DFT results

r2SCAN meta-GGA run on YAlO3 [R-3, #148] finished: average volume per atom = 11 Å^3/atom [expt.: YAlO3 (P63/mmc): volume 12.34 Å³/atom (diffraction)]
r2SCAN meta-GGA run on ZnSi2PN5 [Cmc21, #36] finished: average volume per atom = 10 Å^3/atom
r2SCAN meta-GGA run on MoCu3 [P63/mmc, #194] finished: average volume per atom = 13 Å^3/atom
r2SCAN meta-GGA run on In2AlN3 [I-4m2], +1.5% biaxial strain in the (001) plane finished: average volume per atom = 14 Å^3/atom
PET-MAD-S 1.6 (machine-learned potential) run on Mg3Ag4Al [I4/mmm, #139] finished: average volume per atom = 17 Å^3/atom
HSE06 hybrid DFT run on delta-U2Ti finished: average volume per atom = 18 Å^3/atom
r2SCAN meta-GGA run on CaIn(PO4)2 [C2/m] finished: average volume per atom = 13 Å^3/atom
N12 run on GaB4As5 [Cm] finished: average volume per atom = 15 Å^3/atom
r2SCAN meta-GGA run on CdSnO3 [P21/m, #11], -0.75% uniaxial strain along [010] finished: average volume per atom = 15 Å^3/atom
DFT (PBEsol) run on NiAs-type IrSb finished: average volume per atom = 19 Å^3/atom
r2SCAN meta-GGA run on Ag0.233Cu0.767GaO2 [R-3m, #166], randomly mixed alloy finished: average volume per atom = 11 Å^3/atom
r²SCAN+rVV10 run on Zn2Be8Se7S3 [P2, #3] finished: average volume per atom = 17 Å^3/atom
HSE06 hybrid DFT run on TiIrPdCu [F-43m, #216] finished: average volume per atom = 14 Å^3/atom
r2SCAN meta-GGA run on Ag14SnGe [Amm2, #38] finished: average volume per atom = 18 Å^3/atom
r²SCAN+rVV10 run on GaAl4Sb5 [R3m, #160] finished: average volume per atom = 29 Å^3/atom
r2SCAN meta-GGA run on WC-type TaC [P-6m2] finished: average volume per atom = 12 Å^3/atom [expt.: TaC (Fm-3m): volume 11.04 Å³/atom (diffraction)]
rVV10 run on Zr2TiS2Se4 [P-3m1] finished: average volume per atom = 24 Å^3/atom
r2SCAN meta-GGA run on Nb4Pd [C2/m, #12] finished: average volume per atom = 17 Å^3/atom
SCAN run on α-Al2O3 [R-3c, #167] finished: average volume per atom = 8 Å^3/atom [expt.: volume 8.47 Å³/atom (diffraction)]
GAM run on Sn2Ge2SSe3 [I4/mmm, #139], at 4 GPa finished: average volume per atom = 25 Å^3/atom
r2SCAN meta-GGA run on Sr5LaZn6 [Cmmm, #65] finished: average volume per atom = 29 Å^3/atom
MACE-MPA-0 (machine-learned potential) run on Ba2SrMgSe4 [P2/m] finished: average volume per atom = 31 Å^3/atom
PET-OMat-S (machine-learned potential) run on SnSiGe2 [P3m1, #156], at 6 GPa finished: average volume per atom = 24 Å^3/atom
r2SCAN meta-GGA run on HgGe5Si2As2 [I-4m2] finished: average volume per atom = 23 Å^3/atom
r2SCAN meta-GGA run on Ti4AgGa5 [P4/mmm, #123] finished: average volume per atom = 16 Å^3/atom
r2SCAN meta-GGA run on Ni3AuS4 [R-3m, #166] finished: average volume per atom = 16 Å^3/atom
r2SCAN meta-GGA run on NiRhIr2 [Pmm2, #25] finished: average volume per atom = 13 Å^3/atom
rev-vdW-DF2 run on rhombohedral graphite (C), +0.75% uniaxial strain along [11-20] finished: average volume per atom = 9 Å^3/atom [expt.: unstrained C (R-3m): volume 8.74 Å³/atom (diffraction)]
r²SCAN+rVV10 run on Sr2SnC3 [Pbam, #55] finished: average volume per atom = 21 Å^3/atom
CHGNet 0.3.0+D3(BJ) (machine-learned potential) run on AlN [Fm-3m], +1.5% uniaxial strain along [001] finished: average volume per atom = 8 Å^3/atom [expt.: unstrained AlN (P63mc): volume 10.43 Å³/atom (diffraction)]
r2SCAN meta-GGA run on Sr2MnZrS5 [Cmc21, #36] finished: average volume per atom = 23 Å^3/atom
SevenNet-l3i5 (machine-learned potential) run on CuAgHgI4 [I-4] finished: average volume per atom = 38 Å^3/atom